DFT results

At the r2SCAN+rVV10 level, HoO$_{2}$H$_{2}$Cl [P2$_{1}$/m, monoclinic] shows a V/N of 11.4 Å3/atom. In the lab, HoO2H2Cl (P21/m) shows a volume of 11.86 Å³/atom (140 K, diffraction).
At the hybrid DFT (HSE06) level, In$_{2}$YB$_{3}$O$_{9}$ [C2/c, monoclinic] shows a V/N of 10.3 Å3/atom.
According to DFT (PBEsol), CsLaS2 [R-3m] (+0.8% biaxial strain in the (11-20) plane) has a V/N of 31.9 Å3/atom.
According to DFT (PBEsol), WMoCa$_{2}$O$_{8}$ [P2/c, monoclinic] (2/2 superlattice) has a V/N of 12.8 Å3/atom.
According to DFT (r2SCAN), Ca$_{3}$PCl$_{3}$ [Pm$\bar{3}$m, cubic] has a V/N of 26.2 Å3/atom. When it is measured, the volume is 26.22 Å³/atom (diffraction).
At the r2SCAN+U level, FeCu$_{4}$Li$_{3}$O$_{8}$ [C2/m, monoclinic] shows a V/N of 9.0 Å3/atom.
According to DFT (r2SCAN), Ti$_{8}$Al$_{7}$InN$_{16}$ [P$\bar{1}$, triclinic] (spin polarization neglected) has a V/N of 9.2 Å3/atom.
At the r2SCAN+U level, Mn$_{7}$SrO$_{8}$ [P3m1, trigonal] shows a V/N of 14.1 Å3/atom.
According to CHGNet 0.3.0 (machine-learned potential), Ag$_{3}$CuBa$_{2}$O$_{4}$ [C2/m, monoclinic] (ε$_{biax}$ = -1.2% in the (001) plane) has a V/N of 18.9 Å3/atom.
According to PET-OMat-S (machine-learned potential), SnCd$_{2}$SiP$_{4}$ [I$\bar{4}$, tetragonal] has a V/N of 23.9 Å3/atom.
At the MACE-MPA-0+D3(BJ) (machine-learned potential) level, C$_{4}$H$_{10}$N$_{2}$O$_{4}$ [P2$_{1}$2$_{1}$2$_{1}$, orthorhombic] (ε$_{biax}$ = -1.5% in the (001) plane) shows a V/N of 8.1 Å3/atom. As measured, unstrained C4H10N2O4 (P212121) has a volume of 8.11 Å³/atom (diffraction).
At the MS2 level, SnSi6C [P-42m] (-1.2% biaxial strain in the (001) plane) shows a V/N of 18.3 Å3/atom.
At the r2SCAN+rVV10 level, Al$_{2}$La$_{5}$Se$_{2}$ [Cmce, orthorhombic] shows a V/N of 28.9 Å3/atom.
According to r2SCAN+rVV10, NiCaBa [C2/m, monoclinic] has a V/N of 34.6 Å3/atom.
According to vdW-DF2, ScOI [C2/m, monoclinic] has a V/N of 24.3 Å3/atom.
According to hybrid DFT (HSE06), LiCaAlBi2 [P3m1] has a V/N of 28.1 Å3/atom.
At the PET-MAD-S 1.6 (machine-learned potential) level, CaMoN2 [P63/mmc] shows a V/N of 11.3 Å3/atom.
According to vdW-DF3-opt2, IrNaCs$_{2}$Cl$_{6}$ [Fm$\bar{3}$m, cubic] ([110] axis strained uniaxially by +0.8%) has a V/N of 26.8 Å3/atom.
According to PET-OMAD-S (machine-learned potential), BaC4CaN4S4 [C2] has a V/N of 19.1 Å3/atom.
According to DFT (PBEsol), antiperovskite Ca3SnO [Pm-3m] (at 0.5 GPa) has a V/N of 21.6 Å3/atom. Measurements on Ca3SnO (Pm-3m) at ambient pressure find a volume of 22.59 Å³/atom (diffraction).
According to r2SCAN+rVV10, AuCs$_{2}$As [Cmcm, orthorhombic] has a V/N of 35.4 Å3/atom.
According to DFT (r2SCAN), GaMn$_{2}$TiC$_{2}$ [P6$_{3}$/mmc, hexagonal] has a V/N of 11.0 Å3/atom.
According to DFT (r2SCAN), ZnBaAs$_{2}$O$_{5}$ [Cmcm, orthorhombic] has a V/N of 16.5 Å3/atom.
According to DFT (r2SCAN), GaCuO$_{2}$ [P$\bar{4}$m2, tetragonal] has a V/N of 11.7 Å3/atom. In the lab, GaCuO2 (R-3m) shows a volume of 11.32 Å³/atom (diffraction).
At the r2SCAN+rVV10 level, Hf3S5 [R-3m] shows a V/N of 20.5 Å3/atom.
According to DFT (r2SCAN), Hf$_{3}$YF$_{15}$ [P$\bar{1}$, triclinic] has a V/N of 13.0 Å3/atom.
At the DFT (PBEsol) level, FeMn [R$\bar{3}$m, rhombohedral] shows a V/N of 10.1 Å3/atom.
According to PET-OMat-S (machine-learned potential), ZnBePbSe$_{3}$ [P3m1, trigonal] has a V/N of 25.5 Å3/atom.
According to DFT (r2SCAN), Ga$_{2}$ZnY$_{6}$ [Immm, orthorhombic] has a V/N of 27.0 Å3/atom.
At the DFT (r2SCAN) level, VMgLa$_{2}$O$_{6}$ [R$\bar{3}$, rhombohedral] shows a V/N of 11.9 Å3/atom.
At the DFT (r2SCAN) level, Y2ScCu4Ge2Si2 [Immm] shows a V/N of 16.5 Å3/atom.
At the DFT (r2SCAN) level, AlInN$_{2}$ [R$\bar{3}$m, rhombohedral] (ε$_{biax}$ = +1.2% in the (0001) plane) shows a V/N of 10.6 Å3/atom.